{"formula": "C7H13BCl3NTi", "sg": "P2_1", "xc": "r2SCAN+rVV10", "electric field gradient Vzz at N [×10²¹ V/m²]": 4.25, "ηQ(N)": 0.70, "magnitude of e²qQ/h at the N site [MHz]": 2.10, "highest nuclear quadrupole resonance frequency of nitrogen [MHz]": 1.94, "electric field gradient Vzz at Ti [×10²¹ V/m²]": -2.19, "ηQ(Ti)": 0.86}
{"formula": "Rh4ZnAl3", "sg": "I4/mmm", "xc": "DFT-r2SCAN", "minimum Rh–Al interatomic distance [Å]": 2.56, "minimum Rh–Zn interatomic distance [Å]": 2.59}
{"formula": "La4Ti5Si4O22", "sg": "C2/m", "xc": "r2SCAN+U", "magnetization [T]": 0.054}
{"formula": "BaZrGe2O7", "sg": "C2", "xc": "DFT-r2SCAN", "single-crystal elastic constant C11 [GPa]": 239, "single-crystal elastic constant C12 [GPa]": 65.1, "single-crystal elastic constant C13 [GPa]": 87.5, "single-crystal elastic constant C22 [GPa]": 132, "single-crystal elastic constant C23 [GPa]": 102, "single-crystal elastic constant C33 [GPa]": 178}
{"formula": "titanium aluminium carbide 312 MAX phase", "xc": "vdW-DF3-opt2", "polycrystalline shear modulus G [GPa]": 131, "E (polycrystalline average) [GPa]": 310, "polycrystalline Poisson's ratio ν": 0.184, "elastic constant C11 [GPa]": 364, "elastic constant C12 [GPa]": 78.3, "elastic constant C13 [GPa]": 73.1, "measured": "shear modulus = 124 GPa (295 K, pulse-echo ultrasound), Young's modulus = 289 GPa (MAX phase), Poisson's ratio = 0.2"}
{"formula": "LaIrSiP", "sg": "P4/nmm", "xc": "DFT-r2SCAN", "D(EF) [per eV per atom]": 0.34}
{"formula": "RhTeS2", "sg": "R-3m", "xc": "DFT-r2SCAN", "ρλ product along the least favorable axis [×10⁻¹⁶ Ω m²]": 81.1}
{"formula": "La2PdO4", "sg": "P4/ncc", "case": "at 300 K", "xc": "DFT-r2SCAN", "median mean free path (MFP) of heat-conducting phonons [nm]": 72, "median vg of heat-carrying phonons [km/s]": 2.4, "median phonon scattering time for heat-carrying modes [ps]": 27}
{"formula": "Sc4Ni2PdAg", "sg": "R-3m", "xc": "DFT-r2SCAN", "average partial charge on scandium by Bader partitioning [e]": 1.53, "average partial charge on nickel by Bader partitioning [e]": -1.44, "average partial charge on palladium by Bader partitioning [e]": -1.81, "average partial charge on silver by Bader partitioning [e]": -1.45}
{"formula": "Pt3Sb2S2", "sg": "I2_13", "xc": "DFT-r2SCAN", "magnitude of e²qQ/h at the S site [MHz]": 5.53, "highest nuclear quadrupole resonance frequency of sulfur [MHz]": 2.76}
{"formula": "Ba6CmO8", "sg": "Fm-3m", "xc": "DFT-HSE06", "computed smallest direct band-gap energy Eg,dir [eV]": 1.55, "computed band gap in the presence of spin-orbit coupling [eV]": 1.47}
{"formula": "Sc8CTe4S3", "sg": "R-3m", "xc": "DFT-r2SCAN", "remark": "metallic, and in good metals electrons carry most of the heat", "K/G": 1.47, "vl [km/s]": 5.80, "transverse acoustic velocity [km/s]": 3.46, "mean sound velocity vm [km/s]": 3.83, "Debye temperature (ΘD) [K]": 416, "minimum lattice thermal conductivity κ_min [W/m-K]": 0.94}
{"formula": "D022 tantalum trialuminide", "sg": "I4/mmm", "xc": "OFR2", "average DOS within approximately ±0.2 eV of the Fermi level [states/eV per atom]": 0.160, "mean Fermi velocity ⟨vF⟩ [10⁵ m/s]": 3.234}
{"formula": "LiAgV2Te3", "sg": "P6_3mc", "xc": "DFT-HSE06", "computed smallest direct band-gap energy Eg,dir [eV]": 2.19}
{"formula": "ZrTi3As4", "sg": "P3m1", "xc": "DFT-r2SCAN", "atomic volume [Å³/atom]": 18.1}
{"formula": "Mn3Rh4Ge", "sg": "I4/mmm", "xc": "DFT-r2SCAN", "imaginary dielectric function ε2 (interband only) at 3 eV": 13, "imaginary dielectric function ε2 (interband only) at 5 eV": 10}
{"formula": "SrAu12", "sg": "I4/mmm", "xc": "DFT-r2SCAN", "mean Bader basin volume V_Bader of Sr [Å³]": 18.2, "mean Bader basin volume V_Bader of Au [Å³]": 19.5}
{"formula": "Ni8Zn", "sg": "I4/mmm", "xc": "DFT-r2SCAN", "B0 [GPa]": 208}
{"formula": "PbPdBr5", "sg": "C2/c", "xc": "r2SCAN+rVV10", "minimum Pd–Br interatomic distance [Å]": 2.46, "minimum Pb–Br interatomic distance [Å]": 3.05}
{"formula": "α-beryllium dichloride", "sg": "Ibam", "xc": "r2SCAN+rVV10", "heat of formation [eV atom⁻¹]": -1.69, "measured": "formation enthalpy = -494 kJ/mol (SiS2 type)"}
{"formula": "Cu2FeSiS4", "sg": "Pmn21", "case": "at 300 K", "xc": "DFT-r2SCAN", "50% thermal conductivity accumulation frequency at 100 nm grain size [cm⁻¹]": 52, "90% thermal conductivity accumulation frequency at 100 nm grain size [cm⁻¹]": 96}
{"formula": "bismuth zinc titanate", "sg": "I4mm", "xc": "DFT-r2SCAN", "computed Eg [eV]": 1.99}
{"formula": "Sr3Hf2O7", "sg": "Ccce", "xc": "DFT-r2SCAN", "minimum Hf–O interatomic distance [Å]": 2.07, "minimum Sr–O interatomic distance [Å]": 2.45}
{"formula": "bismuth copper oxytelluride", "sg": "P4/nmm", "case": "hole-type charge carriers", "xc": "r2SCAN + SOC", "remark": "The undoped crystal's own electrons and holes change the coefficient by 10 μV/K or more up to 10²⁰ per cm³ at 300 K, up to 10²⁰ at 600 K and up to 10²¹ at 900 K, and the second set's often at heavier doping and lower temperature too. Those values, of which some even have their sign reversed, hang on the overlap, and on giving electrons and holes the same relaxation time. r2SCAN can close a real gap. HSE06 gives these bands a gap of 0.20 eV", "max. power factor/τ (T = 300 K) [×10¹⁰ W/(m K² s)]": 25, "max. power factor/τ (T = 600 K) [×10¹⁰ W/(m K² s)]": 45, "max. power factor/τ (T = 900 K) [×10¹⁰ W/(m K² s)]": 47}
{"formula": "Tl (0001)/YSi (111) stack", "xc": "r2SCAN+rVV10", "W_sep [J/m2]": 1.13, "work of adhesion (capped at twice the metal surface energy) [J/m2]": 0.94, "wetting angle [°]": 0, "interfacial separation [Å]": 2.51}
{"formula": "Mg9Si5", "sg": "R-3c", "xc": "DFT-r2SCAN", "mean Bader basin volume V_Bader of Mg [Å³]": 6.9, "mean Bader basin volume V_Bader of Si [Å³]": 41.9}
{"formula": "Ti4IrAu", "sg": "P4/mmm", "xc": "mTASK", "average DOS within approximately ±0.2 eV of the Fermi level [states/eV per atom]": 0.386}
{"formula": "Bi3SbSeTe5", "sg": "R3m", "case": "+2% biaxial strain in the (0001) plane", "xc": "HSE06+D3", "unit-cell parameter a [Å]": 4.391, "c lattice constant [Å]": 60.17, "theoretical density [g/cm^3]": 7.268, "average distance from each atom to its closest neighbor [Å]": 3.041, "shortest Te nearest-neighbour distance [Å]": 3.011, "distance from Te to its farthest first-shell neighbor [Å]": 3.261}
{"formula": "AcHAt2", "sg": "R3m", "xc": "r2SCAN + SOC", "hole-band spin splitting [meV]": 4, "α (VB spin splitting) [eV Å]": 0.08, "energy separation of the spin-split conduction bands [meV]": 0.00}
{"formula": "LaNi2GaSi", "sg": "P4/nmm", "xc": "DFT-r2SCAN", "per-atom electron population of the occupied La(5d) states": 2.3, "EF-referenced center of mass of the occupied La 5d partial DOS [eV]": -2.72, "per-atom electron population of the occupied La(4f) states": 0.2, "EF-referenced center of mass of the occupied La 4f partial DOS [eV]": -1.82, "per-atom electron population of the occupied Ni(3d) states": 8.9, "EF-referenced center of mass of the occupied Ni 3d partial DOS [eV]": -1.98}
{"formula": "Ba3Ru2IrO9", "sg": "R-3m", "xc": "DFT-r2SCAN", "modulus of rigidity [GPa]": 47.5, "Young's modulus (Y) [GPa]": 125, "Poisson coefficient": 0.32, "theoretical density [g/cm^3]": 7.55, "bulk modulus under hydrostatic loading [GPa]": 114, "universal anisotropy index A^U": 0.42}
{"formula": "orthorhombic platinum monosilicide", "case": "-1% uniaxial strain along [001]", "xc": "DFT-r2SCAN", "minimum optical phonon frequency ω_min at the Γ point (imaginary modes negative) [cm⁻¹]": -31.66}